Simulation summary

Crystal; Space group; System; Functional; Remark; Result; experimental value
Mo2Ca3Si3O12; #230; -; r²SCAN+U; -; "main component V_zz of the EFG tensor at Ca -3.21 ×10²¹ V/m²; quadrupole asymmetry parameter for calcium 0.47; size of the Ca NMR quadrupolar coupling C_Q 3.17 MHz; frequency of the uppermost Ca NQR line 0.664 MHz; main component V_zz of the EFG tensor at Mo 2.48 ×10²¹ V/m²; quadrupole asymmetry parameter for molybdenum 0.00"; -
zinc-blende GaAs; F-43m; +2.4% uniaxial strain along [111]; DFT (LDA); -; lowest zone-centre optic mode frequency (negative when imaginary) 261.4 1/cm; -
Na2Sb4O7; #15; -; DFT-r2SCAN; -; "elastic shear modulus 14.2 GPa; Young's modulus E 35.4 GPa; Poisson's ratio ν 0.24; crystallographic density D_x 4.49 g/cc; B 19.7 GPa; universal anisotropy index A^U 2.5"; density = 4.58 g/cm³
Sc7Sb2Te2; Imm2; -; DFT-r2SCAN; -; "elastic stiffness constant C11 115 GPa; elastic stiffness constant C12 59.7 GPa; elastic stiffness constant C13 46.0 GPa; elastic stiffness constant C22 99.3 GPa; elastic stiffness constant C23 54.8 GPa; elastic stiffness constant C33 117 GPa"; -
amorphous Si0.61Ca0.39OxNy (N/(N+O) = 0.45); -; -; r²SCAN+rVV10; a learned potential made the glass; "Cahill–Pohl κ_min at 300 K 1.2 W/m·K; high-temperature limit of the Cahill-Pohl minimum thermal conductivity 1.5 W/m·K; longitudinal elastic wave speed 7.08 km/s; transverse sound velocity v_t 3.92 km/s"; -
CuNiCo5; #107; -; PET-OMat-S (machine-learned potential); -; "G_VRH 85.45 GPa; polycrystalline Young's modulus (Hill) 219.9 GPa; C11 322.1 GPa; C12 63.05 GPa; C13 136.7 GPa; C33 229.2 GPa"; -
TaNb12Pd3; Pmmm; -; DFT-r2SCAN; -; "main component V_zz of the EFG tensor at Ta -2.97 ×10²¹ V/m²; quadrupole asymmetry parameter for tantalum 0.94; size of the Ta NMR quadrupolar coupling C_Q 228 MHz; frequency of the uppermost Ta NQR line 44.2 MHz"; -
CaTe2F10; #15; hole transport; HSE06 + SOC; -; "thermoelectric power at 300 K and a carrier density of 1e+18 cm⁻³ 686 uV/K; thermoelectric power at 300 K and a carrier density of 1e+19 cm⁻³ 488 uV/K; thermoelectric power at 300 K and a carrier density of 1e+20 cm⁻³ 293 uV/K; thermoelectric power at 300 K and a carrier density of 1e+21 cm⁻³ 124 uV/K"; -
Zn2CdPb4STe6; Cm; -; PET-MAD-S 1.6 (machine-learned potential); -; atomic volume 33 A^3/atom; -
Mo2N; P42/mnm; -; DFT-PBEsol; -; atomic volume 12 A^3/atom; Mo2N (I41/amd): volume = 11.76 Å³/atom (diffraction)
TiZrCS; #187; -; DFT-r2SCAN; -; electronic DOS at the Fermi energy 0.22 per eV per atom; -
Ag2BaSi2; #139; +2% biaxial strain in the (110) plane, other dimensions held; DFT-PBEsol; -; "DOS near E_F (about ±0.2 eV) 0.365 states/eV per atom; strain energy per atom 9.074 meV per atom; average in-plane normal stress (+ tensile, − compressive) 3.305 GPa"; -
Pd3LaO4; #223; -; DFT-r2SCAN; -; atomic volume 13 A^3/atom; -
Pr4NaN2I7; #33; -; r²SCAN+rVV10; 4f levels left out; "E_hull 0.0 meV per atom; crystallographic density D_x 5.41 g/cc; spin-orbit-corrected formation energy per atom -1.689 eV/atom"; -
HfTl2Cl2Br4; #12; -; DFT (LDA); -; calculated band gap 2.8 eV; -
FeNiTe3; #188; -; DFT-HSE06; -; calculated band gap 0.0 eV; -